rhombohedral KTaF6 (potassium hexafluorotantalate) (space group R-3m) | G0W0+BSE | ground-state direct-exciton binding energy 3.848 eV | EX (lowest bright state) 8.075 eV | n(589 nm) with excitonic effects 1.459
monoclinic NaNp2F8 (space group C2/m) | DFT (r2SCAN) | on-site magnetic moment m_Np 3.00 Bohr magnetons
orthorhombic InAlBSb3 (space group Pmn21) | DFT-LDA | volume 25.5 A^3/atom
tetragonal Ca2MgRh4Ge3 (space group P-4m2) | DFT (r2SCAN) | imaginary part of the dielectric constant due to interband transitions at 0.5 eV 62 | imaginary part of the dielectric constant due to interband transitions at 0.75 eV 49 | imaginary part of the dielectric constant due to interband transitions at 1 eV 34 | imaginary part of the dielectric constant due to interband transitions at 1.25 eV 30 | imaginary part of the dielectric constant due to interband transitions at 1.5 eV 22 | imaginary part of the dielectric constant due to interband transitions at 2 eV 18
3R-silver indium oxide | DFT (PBEsol) (remark: without LO-TO splitting) | top zone-centre optical mode 602 cm^-1 [observed: highest zone-centre phonon 614 cm⁻¹ (3-layer polytype, powder, Raman)]
monoclinic Bi3AsSe2 (space group C2/c) | r²SCAN+rVV10 | shortest Bi–As distance 2.93 Å | shortest Bi–Se distance 3.01 Å
triclinic Fe3TiSb2(PO4)6 (space group P1) | r²SCAN+U | magnetization 0.098 T
monoclinic Ni5Pd2Pt5 (space group C2/m) | DFT (r2SCAN) | magnetization 0.52 T | spin polarization at EF -67 %